{"compound": "InAlP2", "space_group": "P3m1", "method": "MACE-MPA-0 (machine-learned potential)", "V/N [Å3/atom]": 23.6}
{"compound": "GaBP2", "space_group": "R3m", "system": "uniaxial strain ε = +4.5% along [11-20]", "method": "PET-MAD-S 1.6 (machine-learned potential)", "V/N [Å3/atom]": 16.2}
{"compound": "RbScTiO4", "space_group": "P21/m", "method": "r2SCAN+rVV10", "V/N [Å3/atom]": 15.3}
{"compound": "Zr3Ag4Ge2", "space_group": "P-62m", "method": "PET-OMat-S (machine-learned potential)", "V/N [Å3/atom]": 18.9}
{"compound": "LiYPb", "space_group": "P-6m2", "method": "r2SCAN meta-GGA", "V/N [Å3/atom]": 24.0}
{"compound": "RuPSe", "space_group": "P21/c", "method": "r2SCAN meta-GGA", "V/N [Å3/atom]": 16.4}
{"compound": "Pb4Te3S", "space_group": "Pm-3m", "method": "DFT-LDA", "V/N [Å3/atom]": 30.9}
{"compound": "LaCu2SbS4", "space_group": "P21", "method": "DFT (PBE)", "V/N [Å3/atom]": 22.4}
{"compound": "RbBaVS4", "space_group": "P21/m", "method": "DFT (PBE)", "V/N [Å3/atom]": 31.0}
{"compound": "TlCrSe2", "space_group": "P-3m1", "method": "r2SCAN meta-GGA", "V/N [Å3/atom]": 23.8}
{"compound": "CaIn2S4", "space_group": "R-3m", "measured": "CaIn2S4 (Fd-3m): volume = 22.33 Å³/atom (diffraction)", "method": "HSE06 hybrid DFT", "V/N [Å3/atom]": 26.9}
{"compound": "wurtzite SiC", "system": "(0001)-plane biaxial strain: +2%", "measured": "unstrained SiC (P63mc): volume = 10.34 Å³/atom (diffraction)", "method": "r2SCAN+D4", "V/N [Å3/atom]": 10.6}
{"compound": "1T-Li2MnO2", "measured": "volume = 9.38 Å³/atom (diffraction)", "method": "r2SCAN meta-GGA", "V/N [Å3/atom]": 9.1}
{"compound": "Li3Zr3N5", "space_group": "R3m", "method": "r2SCAN meta-GGA", "V/N [Å3/atom]": 11.4}
{"compound": "berlinite-type GaPO4", "measured": "volume = 12.60 Å³/atom (173 K, diffraction)", "method": "DFT (PBEsol)", "V/N [Å3/atom]": 12.9}
{"compound": "palmierite-type K2Sr(SO4)2", "method": "r2SCAN meta-GGA", "V/N [Å3/atom]": 13.8}
{"compound": "MgZnPI", "space_group": "Pna21", "method": "r2SCAN meta-GGA", "V/N [Å3/atom]": 29.7}
{"compound": "KBaFeO3", "space_group": "Cmce", "measured": "volume = 17.81 Å³/atom (diffraction)", "method": "r2SCAN+U", "V/N [Å3/atom]": 17.9}
{"compound": "hexagonal-diamond Ge", "space_group": "P63/mmc", "system": "initial structure: lonsdaleite", "measured": "Ge (Fd-3m): volume = 22.64 Å³/atom (298 K, diffraction)", "method": "PET-OMAD-S (machine-learned potential)", "V/N [Å3/atom]": 22.8}
{"compound": "HfAl2", "space_group": "P6/mmm", "method": "r2SCAN meta-GGA", "V/N [Å3/atom]": 17.4}
{"compound": "V2(BO3)(CO3)", "space_group": "R32", "method": "DFT (PBE)", "V/N [Å3/atom]": 9.5}
{"compound": "hcp Zn", "space_group": "P63/mmc", "measured": "volume = 15.21 Å³/atom (diffraction)", "method": "DFT (PBE)", "V/N [Å3/atom]": 15.1}
{"compound": "Ca2MgP2", "space_group": "Pmmn", "method": "r2SCAN meta-GGA", "V/N [Å3/atom]": 23.3}
{"compound": "Bi2O2(C4O4)", "space_group": "P-1", "method": "r2SCAN+rVV10", "V/N [Å3/atom]": 13.8}